## CaSe (cF8, Fm-3m, Z = 4)
Measured results
volume of the unit cell: 208 Å³

## Ar (cubic close packed, Fm-3m, 4 atoms per cell, 40 K)
Measured results
volume of the unit cell: 153 Å³

## CaHg (CsCl type, Pm-3m, Z = 1)
Measured results
volume of the unit cell: 53 Å³

## MgIn2Se4 (R-3m, hexagonal axes, Z = 3)
Measured results
volume of the unit cell: 558 Å³

## Li2CuP (P-3m1, 8 atoms per cell, diffraction)
Measured results
volume of the unit cell: 109 Å³

## C2H6O5N8 (P-1, Z = 2, 173 K, diffraction)
Measured results
volume of the unit cell: 409 Å³

## Fe2Mo3O8 (kamiokite, P63mc, 26 atoms per cell)
Measured results
volume of the unit cell: 291 Å³

## C11H8N4 (P21/m, 46 atoms per cell, 293 K, diffraction)
Measured results
volume of the unit cell: 478 Å³

## Y2Co17 (Th2Zn17 type, R-3m, hexagonal axes, Z = 3)
Measured results
volume of the unit cell: 734 Å³

## TaV2 (Fd-3m, 24 atoms per cell, diffraction)
Measured results
volume of the unit cell: 367 Å³

## Lu2TeO6 (hexagonal, P321, Z = 3)
Measured results
volume of the unit cell: 352 Å³

## Rb2WBr6 (cubic, Fm-3m, 36 atoms per cell)
Measured results
volume of the unit cell: 1160 Å³

## Ni3TeO6 (trigonal (rhombohedral lattice), corundum-related, R3, hexagonal axes, Z = 3, 300 K, hexagonal setting, X-ray diffraction)
Measured results
volume of the unit cell: 311 Å³

## Rb2TbGaSi4O12 (C2/c, Z = 8, 293 K, diffraction)
Measured results
volume of the unit cell: 2450 Å³

## Cs3TlF6 (I4/mmm, 20 atoms per cell, diffraction)
Measured results
volume of the unit cell: 444 Å³

## CeSi2Ni2 (I4/mmm, Z = 2, diffraction)
Measured results
volume of the unit cell: 155 Å³

## Al2Be3Si6O18 (beryl, P6/mcc, Z = 2, emerald variety)
Measured results
volume of the unit cell: 674 Å³

## TlCl (Pm-3m, Z = 1, diffraction)
Measured results
volume of the unit cell: 59 Å³

## Cs2PoI6 (cubic, Fm-3m, 36 atoms per cell)
Measured results
volume of the unit cell: 1600 Å³

## VBO3 (R-3c, hexagonal axes, 30 atoms per cell, diffraction)
Measured results
volume of the unit cell: 259 Å³

## Sm (αSm type (rhombohedral), R-3m, hexagonal axes, 9 atoms per cell, 297 K)
Measured results
volume of the unit cell: 299 Å³

## BaFe15O23 (R-3m, hexagonal axes, Z = 6, diffraction)
Measured results
volume of the unit cell: 2520 Å³

## PtTi3 (A15, Pm-3n, 8 atoms per cell)
Measured results
volume of the unit cell: 127 Å³

## Sn2Ta2O7 (pyrochlore, Fd-3m, 88 atoms per cell, powder)
Measured results
volume of the unit cell: 1150 Å³